Simulation summary

crystal, space group, case, functional, remark, result, experimental value
CsCl-type ZnRh, -, (1 1 0) surface, r2SCAN, -, work function Φ 4.84 eV, -
Hf2ZnB2, P-6m2, -, r2SCAN, -, mean atomic volume 13.8 A^3/atom, -
Sn₂Pb₂RbCsO₇, "P3, #143", under uniaxial strain of +3% in the [11̄00] direction, HSE06@PBE, "doubtful: the cells may differ in a second way, such as a distortion that only some of them made, so their differences needn't come from the stated change", computed smallest valence-to-conduction band gap at the same k-point 3.847 eV, -
SnIn₃Cu₂Au₂, "Pmm2, #25", under biaxial strain of +0.5% in the (001) plane, SevenNet-0 (machine-learned potential), -, ΔE vs. the undeformed cell 0.148 meV atom⁻¹; direction-averaged in-plane stress σip (positive for tension) 0.230 GPa, -
AlCa₂Si₂, "Cmcm, #63", -, r2SCAN, -, mass density 2.35 g/cc; decomposition energy (negative if stable) 28 meV atom⁻¹; energy of cohesion 3.90 eV per atom; electronic DOS g(EF) 0.28 per eV per atom, -
Rh₂NiSb₃Te₃, "P2₁2₁2₁, #19", -, r2SCAN, the magnetic order is undecided, magnetization M 0.00 μB per atom, -
"WS2, doped with 10^20.7 cm⁻³ Ta, grown at 1100 °C with anion share 0.6", -, -, our DFT code (r2SCAN), "in holes, at the solubility limit", common logarithm of the doping limit per cubic centimetre 20.82, -
SnCs₂I₆, "Fm3̄m, #225", -, PBEsol, -, softest optical mode frequency at q = 0 (negative if unstable) 10.15 cm^-1, -
InF₃, "R3̄c, #167", -, r2SCAN, -, mean atomic volume 14.8 A^3/atom, volume = 15.19 Å³/atom (diffraction)
Li2TmZn4, P63/mmc, -, r2SCAN, -, bulk modulus B0 43 GPa, -
Ir₂Ba, "Fd3̄m, #227", -, r2SCAN+rVV10, -, magnetization M 0.17 μB per atom, -
In₄MgSrP₄, "R3̄m, #166", -, PBE, -, formation energy from the elements -0.45 eV per atom, -
MnCs₂F₅, "I4mm, #107", -, r2SCAN+U, -, formation energy from the elements -2.94 eV per atom, -
RhSbO₄, "I4₁md, #109", -, PBE, -, mass density 6.90 g/cc; decomposition energy (negative if stable) -15 meV atom⁻¹; energy of cohesion 4.55 eV per atom; electronic DOS g(EF) 0.04 per eV per atom, -
antifluorite Li₂Se, "Fm3̄m, #225", -, LDA, -, mean atomic volume 16.9 A^3/atom, volume = 18.05 Å³/atom (diffraction)
B₂SeS, "P2/m, #10", (0 0 1) surface, band alignment in G0W0 (on r2SCAN's bands), -, surface IP (G0W0) 6.10 eV; depth of the G0W0 conduction band minimum below the vacuum level at the most stable surface 2.98 eV, -
InSe, "R3m, #160", "atomically thin sheet, layer number N = 1", PBE+D3(BJ), -, cleaving energy 0.31 J/m², -
MoWTe₄, "Pmn2₁, #31", "atomically thin sheet, layer number N = 1", PBE+D3(BJ), -, cleaving energy 0.57 J/m², -
O3-type CoNaO₂, -, under biaxial strain of -0.5% in the (0001) plane, mBJ, -, computed band gap 4.03 eV, -
TaBO₄, "I4₁/a, #88", -, HSE06, -, computed band gap 4.74 eV, -
AlInN₂, "R3m, #160", under biaxial strain of -3% in the (0001) plane, PBE, -, electron effective mass 0.14 m_e, -
As2TeS2, P21/c, -, r2SCAN+rVV10, without LO-TO splitting, top zone-centre optical mode 374 cm^-1, -
Ge₃VO₈, "Cmmm, #65", "double counting: following, kelvin: 600", "PBEsol+DMFT at 600 K, paramagnetic", -, DMFT band gap in the paramagnetic phase 0.6 eV; largest long-lived local moment along one axis in paramagnetic DMFT 1.0 μB; max. local √⟨m_z²⟩ (DMFT) 1.54 μB, -
Ti-doped WSe₂ (10^18 cm⁻³) grown at 1100 °C with an anion share of 0.1, -, -, VASP (PBEsol with hybrid band edges), -, acceptor ionization energy 0.320 eV; log10 of the solubility limit in cm⁻³ 19.21; supersaturation expressed as a chemical potential difference -0.478 eV, -